[r2SCAN+U+rVV10] monoclinic Mo2WO8 in C2/m: K_0 = 37 GPa
[LDA] CsCl-type iron monosilicide: K_0 = 274 GPa; vs experimental value: bulk modulus 225 GPa (powder, experimental equation of state to 67 GPa)
[RPBE, under hydrostatic pressure] chalcopyrite copper thiogallate: K_0 = 66 GPa; vs experimental value: bulk modulus 96 GPa (chalcopyrite)
[r2SCAN] orthorhombic InTi6Sb in Amm2: K_0 = 113 GPa
[PET-OMAD-S+D3(BJ) (machine-learned potential)] trigonal Al6P5As in P3m1: K_0 = 85 GPa
[PBEsol] orthorhombic GaIn4PAs4 in Imm2: K_0 = 60 GPa
[r2SCAN] ReBe16Sn15As32 in P-4: K_0 = 69 GPa
[r2SCAN] cubic OsHfAs in F-43m: K_0 = 171 GPa
[r2SCAN+U+rVV10] monoclinic MnSO3·3H2O: K_0 = 49 GPa
[r2SCAN] orthorhombic Mo3NaO8 in Amm2: K_0 = 206 GPa
[r2SCAN] HfNb2B4 in Immm: K_0 = 268 GPa
[r2SCAN] monoclinic V3MnCa2O6 in C2/m: K_0 = 159 GPa
[r2SCAN] RuIr2Zn in P4/mmm: K_0 = 273 GPa
[r2SCAN] cubic SnGaRu2 in Fm-3m: K_0 = 209 GPa
[r2SCAN+rVV10] tetragonal CdHg4Se5 in I-4m2: K_0 = 52 GPa
[r2SCAN] CrTi6S12 in C2/m: K_0 = 53 GPa
[r2SCAN+rVV10] orthorhombic Bi3SrBa2Cs3 in Amm2: K_0 = 18 GPa
[r2SCAN] Fe3Pd13 in Amm2: K_0 = 182 GPa
[r2SCAN] cubic Ir6Ba4O19 in I23: K_0 = 121 GPa
[r2SCAN+U] perovskite potassium trifluorocobaltate(II): K_0 = 82 GPa; vs experimental value: bulk modulus 79 GPa (from the measured elastic constants of Rousseau et al. 1974)
[r2SCAN] monoclinic Sn5La4Si2 in P2/m: K_0 = 62 GPa
[r2SCAN+rVV10] ZnMnAl4Se8 in P-4: K_0 = 44 GPa
[r2SCAN+D3(BJ)] C6Br6 in P21/c, on the lattice of C6Cl6: K_0 = 36 GPa
[PBE] triclinic cupric tungstate: K_0 = 76 GPa; vs experimental value: bulk modulus 139 GPa (triclinic cuproscheelite, high-pressure powder x-ray diffraction)
[r2SCAN] hexagonal Al3Pd2Y in P6/mmm: K_0 = 124 GPa
[EAM (force field)] MoAl3 in P63/mmc: K_0 = 67 GPa
[r2SCAN+rVV10] orthorhombic InTe3 in Cmcm: K_0 = 39 GPa
[PBEsol] V2TaIr in P42/mmc: K_0 = 254 GPa
[r2SCAN] HfNi2P2 in P-3m1: K_0 = 174 GPa
[r2SCAN] rhombohedral Sn2Ca in R-3m: K_0 = 41 GPa
[r2SCAN+rVV10] monoclinic CaLiI3 in P21/m: K_0 = 12 GPa
[PET-OMat-S (machine-learned potential)] VCo2 in Immm, on the lattice of VPt2: K_0 = 98 GPa